Computed values

* orthorhombic RhCo2Ir6 in Immm, #71: PBEsol (remark: doubtful) average DOS within approximately ±0.4 eV of the Fermi level 1.179 states/eV per atom, largest atomic spin magnetic moment 0.598 μ_B, ΔH_mix relative to RhCo8 (I4/mmm) and RhIr8 (I4/mmm) -0.517 meV/atom
* tetragonal Ta5Tc3 in P4/mmm, #123: r²SCAN real part of the dielectric function at 633 nm 16, imaginary permittivity ε″ at 633 nm 35
* trigonal Mo7Se8 in P31, #144, (10-11) facet: RPBE RPBE-calculated nitrogen adsorption energy ΔE_N* -1.01 eV
* orthorhombic ZrTiSi2 in Pmn21, #31: r²SCAN bulk resistivity times mean free path along the axis where the product is largest 34.4 ×10⁻¹⁶ Ω m²
* CaAs2Se4 in Pc: r²SCAN theoretical density 4.38 g/cm3, energy relative to competing phases 53 meV/atom, cohesive energy of the solid 3.27 eV atom⁻¹
* triclinic C14H17ClN2 in P-1, #2: r2SCAN+rVV10 closest H–N contact distance 1.05 Å, closest C–H contact distance 1.08 Å, shortest C–C distance 1.39 Å, shortest N–N distance 1.45 Å, closest H–Cl contact distance 2.06 Å
* tetragonal Sc6MgHf in P4/mmm, #123: r²SCAN absolute value of eQV_zz/h at the hafnium nucleus 295 MHz, Hf NQR frequency ν_NQR (highest line) 63.2 MHz
* monoclinic SrLaAgTe3 in C2/m, #12: r2SCAN+rVV10 shifted to the HSE06 gap static index of refraction (electronic only) 2.82, clamped-ion dielectric permittivity ε(∞) 7.93, index of refraction at 589 nm 3.33, zero-frequency electronic birefringence Δn(0) 0.071, birefringence at 589 nm 0.160, direct absorption onset at α = 1 μm⁻¹ 1.85 eV
* monoclinic TiPoO4 in Cc, #9: r2SCANh net magnetic moment μ 0.00 μB per atom
* TaTiGaC in P63/mmc, #194, random substitutional alloy: r²SCAN E_form -0.76 eV atom⁻¹
* triclinic Sr4ZrN4 in P-1, #2: derived from AMSET without the carriers' screening of phonons (r2SCAN's bands fitted to HSE06's, with spin-orbit coupling), and from the phonons' Boltzmann equation (r2SCAN) maximum p-type thermoelectric figure of merit at 600 K (κL scaled from 300 K) 0.064
* LaNiRuSi2 in I-4m2: TM E_form -0.85 eV atom⁻¹
* trigonal TiNb3Al2C2 in P3m1, #156: r²SCAN volume 14.3 Å³/atom
* cubic Na4Ga3Si3O12Cl in P-43n, #218: r²SCAN Froehlich coupling parameter of the electron polaron 2.79, electron polaron binding energy 155 meV, electron polaron effective mass 0.86 m_0, Frohlich coupling strength for holes 14.5, average energy of the polar longitudinal-optic modes 53 meV
* amorphous Nb0.9Hf0.1O2.45 on a GaN substrate: r2SCAN with hybrid band edges (remark: a learned potential made the glass) hole barrier height 1.333 eV
* HfO(NO3)2 in P21/m: r2SCAN+rVV10 volume 12.9 Å³/atom
* WCo2Ni, (100) film, about 9 Å thick ({110} on the underlying tetragonal axes), with Pt for the outermost Co: LDA average DOS within approximately ±0.2 eV of the Fermi level 1.131 states/eV per atom
* orthorhombic Na2CuAs in Cmcm, #63, [001] axis strained uniaxially by +2%: LDA lowest optical phonon frequency at Γ (imaginary shown as negative) 95.25 1/cm
* Sr4CrN4 in Pnma: r²SCAN main component Vzz of the EFG tensor at Cr 12.6 ×10²¹ V/m², electric field gradient asymmetry η at the chromium nucleus 0.30, absolute value of eQV_zz/h at the chromium nucleus 45.7 MHz, Cr NQR frequency ν_NQR (highest line) 23.2 MHz
* rhombohedral InAl6Sb7 in R3m, #160, Ga_In center, on 1 of 4 sublattice sites: r2SCAN+D3(BJ)-ATM ΔE_sub -0.12 eV
* monoclinic C7H5BrTe2 in P21, #4: HSE06+D3(BJ) theoretical band gap 0.75 eV
* trigonal Y2NiGa3 in P3m1, #156: r²SCAN 450 nm reflectance 47 %, 550 nm reflectance 57 %, 633 nm reflectance 58 %, 650 nm reflectance 57 %
* monoclinic C5H4N2O2 in P21/m, #11, under 2 GPa: PET-OMAD-S+D3(BJ) (machine-learned potential) volume 8.5 Å³/atom; vs observed: C5H4N2O2 (P21/m) at ambient pressure: volume = 10.17 Å³/atom (293 K, diffraction)
* cubic MgZr3N in Pm-3m, #221: r²SCAN total e–ph coupling constant 0.38, percentage of the electron-phonon coupling constant λ from the three lowest branches 36 %, critical temperature for superconductivity 0.22 K, anisotropic Tc 0.26 K, Tc^McMillan 0.25 K, superconducting transition temperature from the Allen–Dynes formula 0.26 K